First-principles data

We ran r²SCAN+rVV10 on LaY<sub>3</sub>Sb<sub>4</sub> in No. 65 and found that its cell volume per atom is 30.9 Å3/atom.
We ran r²SCAN+SOC on CaYZn in I4mm and found that its cell volume per atom is 28.2 Å3/atom.
We ran r²SCAN+rVV10 on Ba<sub>2</sub>NiPdSb<sub>2</sub> in No. 187 and found that its cell volume per atom is 28.8 Å3/atom.
We ran r2SCAN on La<sub>6</sub>PtAu<sub>2</sub>N in No. 14 and found that its cell volume per atom is 28.4 Å3/atom.
When Gd(NO<sub>3</sub>)(OH)<sub>2</sub> in No. 4 is calculated with r²SCAN+D4, the cell volume per atom is 9.9 Å3/atom. In the lab, it shows a volume of 10.11 Å³/atom (296 K, diffraction).
We ran r2SCAN on CsCu<sub>3</sub>MnSe<sub>4</sub> in No. 11 and found that its cell volume per atom is 24.5 Å3/atom.
When TlPbHgCl5 in C2/c is calculated with r²SCAN+rVV10, the cell volume per atom is 31.4 Å3/atom.
When VRh<sub>5</sub> in No. 65 is calculated with SevenNet-l3i5 (machine-learned potential), the cell volume per atom is 14.1 Å3/atom.
We ran r2SCAN on Hf<sub>3</sub>Co in No. 44 and found that its cell volume per atom is 19.2 Å3/atom.
When PtTe in No. 166 is calculated with r²SCAN+rVV10, the cell volume per atom is 22.9 Å3/atom. Experiment gives PtTe (R-3m) a volume of 22.65 Å³/atom (diffraction).
When Cs<sub>2</sub>HfCl<sub>4</sub>Br<sub>2</sub> in No. 12 is calculated with LDA, the cell volume per atom is 28.8 Å3/atom.
We ran r2SCAN on Nb3Co2Rh in Cm (at 3 GPa) and found that its cell volume per atom is 14.3 Å3/atom.
When CsCl-type FeSi is calculated with r2SCAN, the cell volume per atom is 10.1 Å3/atom.
We ran LDA on Hf<sub>4</sub>RhIn in No. 123 and found that its cell volume per atom is 19.3 Å3/atom.
When Y<sub>5</sub>S<sub>6</sub> in No. 12 is calculated with r2SCAN, the cell volume per atom is 22.8 Å3/atom.
We ran r²SCAN+rVV10 on Rb3AcSb2Se6 in C2/m and found that its cell volume per atom is 32.3 Å3/atom.